DFT results

RuCoGa2 [C2/m] was studied in DFT (r2SCAN) (remark: doubtful: two programs disagree under PBEsol), where its lattice constant a equals 5.820 Å and its lattice constant b equals 5.822 Å. Nb6Mo5Co [Immm] was studied in DFT (r2SCAN), where its lattice constant a equals 4.512 Å, its lattice constant b equals 6.379 Å, its lattice constant c equals 13.58 Å, its density equals 9.315 g/cm³, its mean distance to the nearest neighbour equals 2.750 Å and its shortest distance between two atoms equals 2.728 Å. La2LuScGa4 [P4/mmm] was studied in DFT (r2SCAN), where its lattice constant a equals 5.076 Å, its lattice constant c equals 7.171 Å, its density equals 6.981 g/cm³ and its mean distance to the nearest neighbour equals 3.035 Å. Within DFT-LDA, CsSbSe2 [P21/c] is found to have a lattice constant a of 7.331 Å, a lattice constant b of 9.949 Å, a lattice constant c of 7.341 Å and a cell angle β of 102.41 degrees. TiReS4 [P-3m1] (at 1 GPa) was studied in rev-vdW-DF2, where its lattice constant a equals 3.280 Å, its lattice constant c equals 23.24 Å, its density equals 5.557 g/cm³, its mean distance to the nearest neighbour equals 2.408 Å, its shortest distance from Ti to its first shell of neighbours equals 2.409 Å and its longest distance from Ti to its first shell of neighbours equals 2.437 Å. NbSn4S6Se4 [P3m1] was studied in r²SCAN+D3(BJ), where its lattice constant a equals 3.668 Å and its lattice constant c equals 30.23 Å. Within DFT (r2SCAN), Li3H3N2 [Pm] is found to have a lattice constant a of 3.686 Å, a lattice constant b of 3.400 Å, a lattice constant c of 5.173 Å, a density of 1.328 g/cm³, a mean distance to the nearest neighbour of 1.396 Å and a β of the conventional cell of 90.29 °. MgZn2SSe2 [Imm2] was studied in DFT (r2SCAN), where its lattice constant a equals 3.994 Å, its lattice constant b equals 4.013 Å and its lattice constant c equals 17.02 Å. Within DFT (r2SCAN), V3GaC2 [P63/mmc] is found to have a lattice constant a of 2.919 Å, a lattice constant c of 17.60 Å, a density of 6.306 g/cm³ and a mean distance to the nearest neighbour of 2.125 Å. Within DFT (r2SCAN), Ba_Sr (18-fold site) in Sr5InAl8 [R-3m] (1 in 20) is found to have a lattice constant a of 5.896 Å, a lattice constant c of 36.06 Å, a mean distance from the doped site to its 18 nearest neighbours of 3.848 Å and a change in volume per atom of 0.471 %. Within DFT (r2SCAN), a Bi-for-Al substitution (site 1 of 2) in D022 vanadium trialuminide (site fraction 1/27) is found to have a lattice constant a of 3.776 Å, a lattice constant c of 8.306 Å, a mean distance from the doped site to its 12 nearest neighbours of 2.840 Å and a change in volume per atom of 2.514 %. VPd2 [Immm] (+2% biaxial strain in the (010) plane) was studied in DFT (r2SCAN), where its lattice constant a equals 2.774 Å, its lattice constant b equals 3.667 Å, its lattice constant c equals 8.420 Å, its density equals 10.22 g/cm³, its mean distance to the nearest neighbour equals 2.666 Å and its shortest distance from Pd to its first shell of neighbours equals 2.666 Å. Measurements on VPd2 (Immm) find a = 2.75, b = 3.751, c = 8.25 Å (diffraction, on the paper's own axes). Zr3Ga4 [Immm] (-1% biaxial strain in the (001) plane) was studied in DFT (r2SCAN), where its lattice constant a equals 3.784 Å, its lattice constant b equals 3.871 Å, its lattice constant c equals 17.54 Å, its density equals 7.144 g/cm³, its mean distance to the nearest neighbour equals 2.582 Å and its shortest distance from Zr to its first shell of neighbours equals 2.800 Å. NiSi2 [Cmce] was studied in DFT (r2SCAN), where its lattice constant a equals 10.12 Å, its lattice constant b equals 5.472 Å, its lattice constant c equals 5.474 Å, its density equals 5.034 g/cm³ and its mean distance to the nearest neighbour equals 2.343 Å. Experiment gives NiSi2 (cubic, Fm-3m) a density of 4.803 g/cm³. Within DFT (PBEsol), AuSnBi [P3m1] is found to have a lattice constant a of 4.205 Å, a lattice constant c of 5.069 Å, a density of 11.22 g/cm³ and a mean distance to the nearest neighbour of 2.793 Å. Within DFT (r2SCAN), Ga_Cu in Cu3AsS4 [P-43m] (1 in 12) is found to have a lattice constant a of 5.305 Å, a mean distance from the doped site to its 4 nearest neighbours of 2.283 Å and a change in volume per atom of 2.642 %. Bi_Nb in A15 Nb3Ir (1 in 24) was studied in DFT (PBEsol), where its lattice constant a equals 5.129 Å, its mean distance from the doped site to its 14 nearest neighbours equals 3.032 Å and its change in volume per atom equals 0.975 %. Within DFT (r2SCAN), Ta substituting for Nb in Nb2VMo5 [I4/mmm] (25% Ta) is found to have a lattice constant a of 6.329 Å, a lattice constant c of 6.333 Å, a mean distance from the doped site to its 8 nearest neighbours of 2.743 Å and a change in volume per atom of -0.091 %. Ta5Cr [C2/m] (+1% uniaxial strain along [001]) was studied in DFT (r2SCAN), where its lattice constant a equals 10.27 Å, its lattice constant b equals 3.187 Å, its lattice constant c equals 6.593 Å, its density equals 15.53 g/cm³, its mean distance to the nearest neighbour equals 2.727 Å and its shortest distance from Ta to its first shell of neighbours equals 2.689 Å. PtSe2I6 [P-1] was studied in rVV10 (remark: doubtful), where its lattice constant a equals 4.586 Å and its lattice constant b equals 7.696 Å. GeSi2O6 [C222] (-0.8% biaxial strain in the (001) plane) was studied in DFT (r2SCAN), where its lattice constant a equals 5.078 Å, its lattice constant b equals 8.953 Å, its lattice constant c equals 5.713 Å, its density equals 2.874 g/cm³, its mean distance to the nearest neighbour equals 1.621 Å and its shortest distance from Si to its first shell of neighbours equals 1.604 Å. Zn2Mo3O8 [P63mc] was studied in rVV10, where its lattice constant a equals 5.855 Å and its lattice constant c equals 10.026 Å. Measurements on Zn2Mo3O8 (P63mc) find a = 5.784 Å (hexagonal layered Mo3O8 type, powder XRD). Sn_In in ordered Sc0.5In0.5N [C2/c] (1 in 8) was studied in DFT (r2SCAN), where its lattice constant a equals 11.23 Å, its lattice constant b equals 6.482 Å, its lattice constant c equals 5.607 Å, its mean distance from the doped site to its 6 nearest neighbours equals 2.260 Å and its change in volume per atom equals 0.143 %. HfZr5AlSb2 [Amm2] was studied in DFT (r2SCAN), where its lattice constant a equals 3.988 Å, its lattice constant b equals 13.16 Å, its lattice constant c equals 7.591 Å, its density equals 7.545 g/cm³, its mean distance to the nearest neighbour equals 2.872 Å and its mean distance from Al to its 6 nearest neighbours equals 2.717 Å. ordered PtSe1.4Te0.6 [P1] was studied in r²SCAN+D3(BJ), where its lattice constant a equals 3.835 Å, its lattice constant b equals 6.426 Å and its lattice constant c equals 14.25 Å. Within DFT (PBEsol), Ca2VO3 [C2/m] is found to have a lattice constant a of 5.566 Å, a lattice constant b of 3.270 Å, a lattice constant c of 7.776 Å, a density of 4.202 g/cm³, a mean distance to the nearest neighbour of 2.244 Å and a β of the conventional cell of 90.36 °. P_C in SnC2O4 [C2/c] (1 in 12) was studied in r²SCAN+rVV10, where its lattice constant a equals 10.32 Å, its lattice constant b equals 5.384 Å, its lattice constant c equals 8.107 Å, its mean distance from the doped site to its 2 nearest neighbours equals 1.531 Å and its change in volume per atom equals -0.363 %. Within DFT (r2SCAN), Sn_Sb (site 2 of 2) in ordered GaAs0.4Sb0.6 [I-4m2] (1 in 9) is found to have a lattice constant a of 4.195 Å, a lattice constant c of 29.91 Å, a mean distance from the doped site to its 4 nearest neighbours of 2.597 Å and a change in volume per atom of 0.017 %. W5Si3 [I4/mcm] (+1.6% biaxial strain in the (110) plane) was studied in DFT (r2SCAN), where its lattice constant a equals 9.647 Å, its lattice constant c equals 5.014 Å, its density equals 14.29 g/cm³, its mean distance to the nearest neighbour equals 2.528 Å, its shortest distance from W to its first shell of neighbours equals 2.505 Å and its longest distance from W to its first shell of neighbours equals 3.260 Å. In the lab, unstrained W5Si3 (I4/mcm) shows a density of 14.5 g/cm³. In the lab, unstrained W5Si3 (tetragonal, I4/mcm) shows a = 9.64 Å. Within revPBE+D3, hcp Tm is found to have a lattice constant a of 3.513 Å and a lattice constant c of 5.456 Å. As measured, Tm (P63/mmc) has a = 3.538, c = 5.551 Å (hcp, 298 K). Within DFT (r2SCAN), δ′-Ti2N is found to have a lattice constant a of 4.135 Å, a lattice constant c of 8.863 Å, a density of 4.810 g/cm³, a mean distance to the nearest neighbour of 2.052 Å, a shortest distance from Ti to its first shell of neighbours of 2.052 Å and a longest distance from Ti to its first shell of neighbours of 2.074 Å. Measurements on it find a = 4.14, c = 8.805 Å (δ', 298 K, nominal composition, outside single-phase range). Measurements on Ti2N (P42/mnm) find a density of 4.913 g/cm³ (X-ray density). Ag4Cd2SiGeS8 [Pm] (-2% biaxial strain in the (001) plane) was studied in hybrid DFT (HSE06), where its lattice constant a equals 6.501 Å, its lattice constant b equals 7.610 Å, its lattice constant c equals 7.260 Å, its density equals 4.686 g/cm³, its mean distance to the nearest neighbour equals 2.304 Å and its shortest distance from Si to its first shell of neighbours equals 2.120 Å.